| Formula | Space group | System | Method | Bulk modulus B_0 [GPa] | observed |
|---|---|---|---|---|---|
| orthorhombic In2NiTi | Cmcm | - | r2SCAN meta-GGA | 102 | - |
| monoclinic Mo4Nd2LiKO16 | C2/c | - | r2SCAN+rVV10 | 57 | - |
| trigonal Zn2CdSe2Te | P3m1 | - | PET-OMAD-S (machine-learned potential) | 53 | - |
| wurtzite CdTe | P6_3mc | under 4.5 GPa pressure | DFT (PBEsol) | 62 | CdTe (zincblende, F-43m) at ambient pressure: bulk modulus = 42 GPa |
| cubic Pb3SrSe4 | Pm-3m | - | DFT (PBE) | 46 | - |
| tetragonal In4P3As | P-4m2 | - | PET-OMAD-S (machine-learned potential) | 62 | - |
| tetragonal PbCaS2 | P4/mmm | - | PET-OMAD-S (machine-learned potential) | 57 | - |
| tetragonal Be3SiB2 | P-4m2 | - | r2SCAN meta-GGA | 165 | - |
| HfPd2 | I4/mmm | - | DFT (PBE) | 157 | - |
| 2H-Ge | - | under 6 GPa pressure | DFT (PBEsol) | 96 | Ge (diamond, Fd-3m) at ambient pressure: bulk modulus = 75 GPa (300 K) |
| cubic ZnO | F-43m | (001) in-plane biaxial strain of +1% | DFT (PBEsol) | 144 | unstrained ZnO (wurtzite (B4), P63mc): bulk modulus = 144 GPa (ultrasonic pulse technique) |
| O3-RhNaO2 | - | - | r2SCAN meta-GGA | 135 | - |
| tetragonal MgNaAs | P4/nmm | - | r2SCAN+rVV10 | 38 | - |
| galena (PbS) | Fm-3m | input structure: Pmmn, No. 59 | DFT (PBEsol) | 60 | bulk modulus = 52 GPa |
| graphite (C) | P6_3/mmc | - | rev-vdW-DF2 | 161 | bulk modulus = 33.8 GPa (graphite, high-pressure compression) |
| rhombohedral AlScN2 | R3m | under uniaxial strain of -0.5% in the [1-100] direction | DFT (PBEsol) | 168 | - |